1. PbAcO2F in P21/m: HSE06 calculated Eg (direct) 3.73 eV, calculated energy gap including spin-orbit interaction 3.53 eV, calculated smallest same-k valence-to-conduction gap with SOC 3.64 eV
2. LaPt2Au3 in P6/mmm: r²SCAN 5d-projected electron count per Au site in the occupied bands 9.6, Au 5d-band center vs. EF (occupied states) -4.83 eV
3. MgIr2Sn in P4/mmm: r²SCAN ρλ product along the least favorable axis 32.8 ×10⁻¹⁶ Ω m²
4. V4CoSe8 in C2/m, same cell size and shape as Ti4CoSe8: HSE06 mean density of states in a window of roughly ±0.4 eV centred on EF 0.184 states/eV per atom, spin polarization near the Fermi level 89.19 %, maximum local spin moment 1.721 μB
5. HfIrPdIn in F-43m: r²SCAN E_f -0.73 eV atom⁻¹
6. AuGaSTe in R3m: rev-vdW-DF2 E_f -0.12 eV atom⁻¹
7. TlHCO2 in Pnna, N on O's site: r2SCAN with HSE06 band edges (+1/0) thermodynamic transition level above the valence band edge 0.99 eV, (+1/0) thermodynamic transition level below the conduction band edge 3.42 eV, (0/-1) thermodynamic transition level above the valence band edge 1.82 eV, (0/-1) thermodynamic transition level below the conduction band edge 2.58 eV
8. CsNaTlBr3 in P21/m: r2SCAN+rVV10 energy separation between the two highest valence bands 0.00 eV
9. Na2YInO4 in P2/m: r²SCAN wavenumber of the lowest-lying optical phonon at the Brillouin zone centre (negative if imaginary) 108.0 cm-1, average high-frequency dielectric constant 3.493, orientationally averaged refractive index in the long-wavelength limit 1.869
10. Hg in P6/mmm: r²SCAN interband part of Im ε(ω) at a photon energy of 3 eV 19, interband part of Im ε(ω) at a photon energy of 5 eV 2.3
11. FeRhO3 in R3c: r2SCAN+U bulk modulus 233 GPa
12. BaCdOTe in R3m: HSE06+D3 E_f -1.69 eV atom⁻¹
13. Mo2SSe2Te in Pm: LDA (VWN) calculated minimum direct band gap 1.295 eV
14. YCo2NiB in P4/mmm: r²SCAN ρλ product along the least favorable axis 60.7 ×10⁻¹⁶ Ω m²
15. L12 Cu3Au in Pm-3m: revTPSS bulk modulus 175 GPa; vs expt.: bulk modulus 152 GPa
16. AgZn2GaTe4 in I-42m, (1 1 0)-oriented surface: r2SCAN+rVV10 surface formation energy 0.42 J m-2
17. Fr2CdH4 in I4/mmm, +5.4% shear strain between [001] and [110]: PBEsol strain energy per atom 1.253 meV atom⁻¹, shearing stress 0.382 GPa
18. MgLuPd4In2 in R-3m, +1.5% uniaxial deformation along [0001]: PET-MAD-S 1.6 (machine-learned potential) strain energy per atom 1.707 meV atom⁻¹, uniaxial stress σ (positive in tension) 2.062 GPa
19. C in Fd-3m, C–Mg defect pair (C_i–Mg_C): HSE06 (remark: Mg_C–C_i(+1) has rearranged away from the named sites; Mg_C–C_i(0) has rearranged away from the named sites) metastable (+1/0) thermodynamic transition level above the valence band edge 3.01 eV, metastable (+1/0) thermodynamic transition level below the conduction band edge 2.29 eV
20. Pb2(SeO4)F2 in C2/c, holes: HSE06 + SOC thermoelectric power at 600 K and a carrier density of 1e+18 cm⁻³ 653 uV/K, thermoelectric power at 600 K and a carrier density of 1e+19 cm⁻³ 454 uV/K, thermoelectric power at 600 K and a carrier density of 1e+20 cm⁻³ 256 uV/K, thermoelectric power at 600 K and a carrier density of 1e+21 cm⁻³ 74 uV/K
21. wurtzite-derived Zn2PN3: r²SCAN electron Fröhlich coupling constant 0.783, binding energy of the electron polaron 66 meV, conduction-band polaron mass 0.38 m0, Fröhlich electron-phonon coupling parameter for holes 1.32, binding energy E_pol of a hole polaron 112 meV, effective mass of the hole polaron 1.1 m0
22. NaLi2Sb in Fm-3m, neutral Li antisite on the Sb site, supercell size: 32 atoms: r2SCAN+SOC calculated occupied-unoccupied gap 0.000 eV
23. K2AgCuTe2 in P-6m2: AM05 bulk modulus 32 GPa
24. YInSe3 in R3m: r2SCAN+rVV10 volume per atom 28.6 A^3/atom
25. Heusler Co2VAl, (1 0 0)-oriented surface, terminated by half a layer of Co over VAl: r²SCAN local magnetic moment of the topmost Co atoms 0.95 μB
26. Zr3NbBi in C2/m: r²SCAN plasma frequency 2.50 eV, root-mean-square Fermi velocity 2.72 ×10⁵ m/s, product of electrical resistivity ρ and carrier mean free path λ 23.3 ×10⁻¹⁶ Ω m², smallest principal plasma frequency 1.97 eV, largest principal plasma frequency 3.17 eV, resistivity × MFP along the best axis 14.5 ×10⁻¹⁶ Ω m²
27. AgSbSO2F6 in P21/c: HSE06 clamped-ion dielectric permittivity ε(∞) 2.26, RI 1.50, birefringence 0.074, reflectivity below the band gap 0.040, αe 11.8 Å³ per formula unit
28. AuTlBr4 in C2/m: PBE0 calculated E_gap 2.45 eV
29. GeSe in Cmc21: r2SCAN+D4 crystal density 5.20 g/cm^3, energy above the convex hull of competing phases 25 meV atom⁻¹; vs expt.: GeSe (Pnma): density 5.6 g/cm³
30. T2-MgAl2C2, Si atom occupying an Al lattice site, optimal growth conditions for forming the defect: r2SCAN with HSE06 band edges defect formation energy at mid-gap 0.65 eV
31. Sc3Si5 in P-62m: PBEsol shear modulus 82 GPa, elastic modulus 196 GPa
32. AlVO3 in P21/m: r2SCAN+U vibrational contribution to the free energy at 50 K 84 meV atom⁻¹, vibrational contribution to the free energy at 100 K 84 meV atom⁻¹, vibrational contribution to the free energy at 200 K 79 meV atom⁻¹, vibrational contribution to the free energy at 298 K 68 meV atom⁻¹, vibrational contribution to the free energy at 600 K 4 meV atom⁻¹, vibrational contribution to the free energy at 1000 K -135 meV atom⁻¹